PBE run on VZr2CN2 in I4mm, on the lattice of HfZr2CN2 finished: calculated Eg = 0.0 eV
optB88-vdW run on PbCl2 in Fm-3m finished: calculated Eg = 3.4 eV [expt.: PbCl2 (Pnma): band gap = 4.86 eV (probably a direct gap, at an unstated temperature, from optical spectra, on microcrystals embedded in NaCl)]
HSE06+D3 run on NaCuSe in P63/mmc finished: calculated Eg = 1.4 eV
HSE06 run on RbAgBr3Cl in C2 finished: calculated Eg = 1.5 eV
HSE06 run on Sr(SCN)2 in C2/c finished: calculated Eg = 5.0 eV
LDA run on W, biaxially strained by +2% in the (111) plane, cell otherwise fixed finished: calculated Eg = 0.0 eV [expt.: unstrained W (Im-3m): band gap = 0 eV (a metal, no gap)]
PBEsol run on zinc-blende CdTe in F-43m, -1.2% biaxial strain in the (001) plane finished: calculated Eg = 0.6 eV [expt.: unstrained CdTe (zinc blende, F-43m): band gap = 1.5 eV]
B3LYP run on Ruddlesden-Popper Sr2SnO4 in I4/mmm finished: calculated Eg = 4.6 eV [expt.: Sr2SnO4 (Cmce): optical gap = 4.6 eV (roughly, at an unstated temperature, by optical absorption)]
HSE06 run on ordered Ba0.5Ca0.5F2 in Cmc2_1 finished: calculated Eg = 8.5 eV
r2SCAN+rVV10 run on Rb2PbF6 in Fm-3m finished: calculated Eg = 4.4 eV
PBEsol run on LiPdGa2 in Fm-3m finished: calculated Eg = 0.0 eV
HSE06 run on BaAuI3 in P4/nmm finished: calculated Eg = 3.4 eV
PBE0 run on ScBi2FeO6 in R3, biaxially strained by +3% in the (0001) plane, cell otherwise fixed finished: calculated Eg = 4.1 eV
PBE0@PBE run on GaP, [110] axis strained uniaxially by +1% finished: calculated Eg = 2.8 eV [expt.: unstrained GaP (sphalerite, F-43m): band gap = 2.24 eV (298 K)]
HSE06 run on NbFeP in F-43m finished: calculated Eg = 1.3 eV
HSE06 run on CsGeBr2Cl in P3m1 finished: calculated Eg = 1.9 eV
r2SCAN run on Mn2Co5Sb in R-3m finished: calculated Eg = 0.0 eV
PBEsol run on hexagonal La2O2S in P-3m1, biaxially strained by +1.6% in the (0001) plane finished: calculated Eg = 3.0 eV
PBEsol run on K2AgCoF6 in Fm-3m, biaxially strained by -0.5% in the (001) plane finished: calculated Eg = 0.0 eV
r2SCAN run on perovskite KTaO3 finished: calculated Eg = 2.6 eV [expt.: band gap = 3.6 eV (n-type)]
PBE+D3(BJ) run on AlSb finished: calculated Eg = 1.3 eV [expt.: band gap = 1.6 eV (zincblende, 0 K)]
HSE06 run on RuAsSe in P2_1/c finished: calculated Eg = 1.2 eV
an optimally tuned hybrid with spin-orbit coupling run on CaNb2O6 in P-3 finished: calculated Eg = 6.2 eV
HSE06 run on YBO3 in C222_1 finished: calculated Eg = 6.4 eV
PBE run on PtCu in P4/mmm finished: calculated Eg = 0.0 eV
HSE06 run on CsPbI3 in P63/mmc finished: calculated Eg = 2.4 eV
r2SCAN run on TiCo2Al5 in I4/mmm finished: calculated Eg = 0.0 eV
HSE06 run on LiLuSe2 in I4_1/amd finished: calculated Eg = 2.5 eV
HSE06 run on PbNiF8 in P-1 finished: calculated Eg = 3.7 eV
PW91 run on rock-salt BaS in Fm-3m finished: calculated Eg = 2.3 eV [expt.: band gap = 3.88 eV]
HSE06 run on B2 RbCl finished: calculated Eg = 6.1 eV [expt.: RbCl (Fm-3m): band gap = 8.3 eV]
HSE06@PBE run on BaZnPF in P4/nmm finished: calculated Eg = 1.2 eV